Computed values

Formula	Symmetry	Case	measured	Theory	Electronic heat capacity coefficient γ [mJ/(mol K²)]
Co3Zn	P-6m2, no. 187	(11-20) face, 3.8 Å slab	-	PBEsol+DMFT	145.84
CuNiAl12	R-3, no. 148	-	-	PBEsol+DMFT	13.43
titanium diselenide (TiSe2)	R-3m, no. 166	-	-	PBEsol+DMFT	1.803
CoNi2	C2/c, no. 15	-	-	PBEsol+DMFT	77.82
Ni5SiAs	P4/mmm, no. 123	-	-	PBEsol+DMFT	12.278
Co2Pd2Ni3	Imm2, no. 44	-	-	PBEsol+DMFT	217.63
CoAg2PdIn2	P3m1, no. 156	-	-	PBEsol+DMFT	63.12
MgPtPd4	Cmmm, no. 65	-	-	PBEsol+DMFT	15.030
Pd8GaTe2	P-1, no. 2	(001) face, 12.7 Å slab	-	PBEsol+DMFT	10.56
Pt2Mo-type VNi2	Immm, no. 71	-	-	PBEsol+DMFT	8.598
HfFe4Ge6	I-42m, no. 121	(001) face, 8.6 Å slab	-	PBEsol+DMFT	36.36
Pd2AuNiSn4	P-3m1, no. 164	-	-	PBEsol+DMFT	7.616
dicobalt nitride (Co2N)	P-31m, no. 162	-	-	PBEsol+DMFT	14.904
WMoPt4	P4/mmm	-	-	PBEsol+DMFT	10.134
IrPdSi	F-43m, no. 216	-	-	PBEsol+DMFT	2.646
RhCd3Cu4	I4/mmm, no. 139	-	-	PBEsol+DMFT	7.088
PdTe2	Pnnm	-	PdTe2 (P-3m1): Sommerfeld coefficient 6 mJ/(mol K²) (from 0.4 to 3 K, from the normal state's heat capacity, on a single crystal)	PBEsol+DMFT	2.988
Ru3PtAl4	R-3m	-	-	PBEsol+DMFT	5.744
RuNi3Cu4	Cmm2, no. 35	-	-	PBEsol+DMFT	43.320
AgNb2B6	P6/mmm, no. 191	constrained to the MgNb2B6 lattice	-	PBEsol+DMFT	7.704
RuCo3Cu	R3m, no. 160	-	-	PBEsol+DMFT	39.565
Ti2CrIr2CuGa2	P-4m2	-	-	PBEsol+DMFT	43.048
Ta2Mo	P4/nmm, no. 129	-	-	PBEsol+DMFT	6.531
SrNiAs2	Cmcm, no. 63	-	-	PBEsol+DMFT	2.816